The ionization energy of gold is 9.23 eV. The ionization energy of mercury is 10.44 eV.